First-principles data

tetragonal Pb2MgSnTe4 (space group P4mm, No. 99) was studied in DFT (r2SCAN), where its volume per atom equals 32 Å³/atom. Within DFT (r2SCAN), trigonal TaSbO4F2 (space group P32, No. 145) is found to have a volume per atom of 14 Å³/atom. Within DFT (r2SCAN), TiMnPd6Zn8 (space group I4/mmm) (remark: doubtful) is found to have a volume per atom of 14 Å³/atom. Within mBEEF, rhombohedral La2TeH4 (space group R-3m, No. 166) is found to have a volume per atom of 17 Å³/atom. orthorhombic InAl2N3 (space group Cmc21, No. 36) (ISPIN = 1) was studied in DFT (r2SCAN), where its volume per atom equals 12 Å³/atom. tetragonal CaCoNiGe2 (space group I-4m2, No. 119) was studied in DFT (r2SCAN), where its volume per atom equals 16 Å³/atom. Within r²SCAN+rVV10, rhombohedral RbNa2SmI6 (space group R3, No. 146) is found to have a volume per atom of 42 Å³/atom. Within GFN1-xTB (tight binding), rhombohedral GaAl2BP4 (space group R3m, No. 160) (under biaxial strain of +2.4% in the (0001) plane) is found to have a volume per atom of 20 Å³/atom. orthorhombic Ba2Y(CO3)2F3 (space group Pbcn, No. 60) was studied in DFT (r2SCAN), where its volume per atom equals 14 Å³/atom. In the lab, it shows a volume of 13.87 Å³/atom (diffraction). Within DFT (r2SCAN), orthorhombic EuPdIn2 (space group Cmcm, No. 63) is found to have a volume per atom of 24 Å³/atom. Within DFT (PBEsol), rhombohedral CdIn4P4Se (space group R3m, No. 160) is found to have a volume per atom of 26 Å³/atom. trigonal Ir2Ni (space group P-3m1, No. 164) (uniaxial strain ε = +1% along [11-20]) was studied in r²SCAN+rVV10, where its volume per atom equals 13 Å³/atom. Within MACE-MPA-0 (machine-learned potential), orthorhombic Mn2B (space group Fddd, No. 70) (under biaxial strain of +1.5% in the (100) plane) is found to have a volume per atom of 9 Å³/atom. As measured, unstrained Mn2B (I4/mcm) has a volume of 9.29 Å³/atom (diffraction). Within DFT (PBEsol), monoclinic Ba2B6O9(OH)4 (space group P21, No. 4) is found to have a volume per atom of 10 Å³/atom. Experimentally, it has a volume of 9.86 Å³/atom (296 K, diffraction). Within DFT (r2SCAN), the random-alloy phase of Pb0.057Zn0.943Se (space group F-43m, No. 216) is found to have a volume per atom of 23 Å³/atom. Within hybrid DFT (HSE06), MnCd7SeTe7 (space group Pmm2) is found to have a volume per atom of 34 Å³/atom.